For cobalt (Co), the electron affinity is 0.66 eV.

The electron affinity of the nickel (Ni) atom is 1.16 eV.

The element copper (Cu) has an electron affinity of 1.24 eV.

What is the electron affinity of zinc (Zn)? It is zero or negative, since the atom doesn't bind an extra electron.

Gallium (Ga)'s electron affinity is 0.30 eV.

The measured electron affinity of germanium (Ge) is 1.23 eV.

Arsenic (As)'s electron affinity is 0.80 eV.

For selenium (Se), the electron affinity is 2.02 eV.

For bromine (Br), the electron affinity is 3.36 eV.

Krypton (Kr) has no positive electron affinity: its atomic anion is unbound.